Calculated properties

1. HfCs2Cl4Br2 in C2/m, No. 12, +3% (100) biaxial strain: hybrid DFT (HSE06) theoretical minimum direct band gap 5.009 eV
2. MgBeZnTe3 in P3m1, (11-20) surface, 6.4 Å film: DFT (r2SCAN) theoretical minimum direct band gap 2.314 eV
3. potassium thallium chloride KTlCl4 in I41/a, No. 88, +3% (100) biaxial strain: hybrid DFT (HSE06) theoretical minimum direct band gap 3.823 eV, total energy per atom referenced to zero strain 2.102 meV atom⁻¹, ⟨σ_∥⟩ (tension positive) 0.386 GPa
4. PtS2Cl6 in P-1, No. 2, external pressure of 4 GPa: HSE06+D3(BJ) theoretical minimum direct band gap 3.015 eV
5. CO2 in Pna21: DFT (r2SCAN) theoretical minimum direct band gap 8.979 eV
6. Hg2Zn2SSe3 in P3m1, No. 156, lattice parameters set to Cd2Hg2SSe3 values: hybrid DFT (HSE06) theoretical minimum direct band gap 0.599 eV
7. barium zirconium oxide BaZrO3 in I4/mcm, No. 140: hybrid DFT (HSE06) theoretical minimum direct band gap 4.733 eV, elastic constant C11 279.9 GPa, elastic constant C12 94.95 GPa, elastic constant C13 92.99 GPa, elastic constant C33 321.8 GPa [measured: BaZrO3 (cubic perovskite, Pm-3m): smallest direct gap 4.86 eV (UV-visible transmittance)]
8. strontium calcium lead telluride Sr2CaPbTe4 in P2/m, No. 10: GW (G₀W₀@PBEsol) theoretical minimum direct band gap 2.837 eV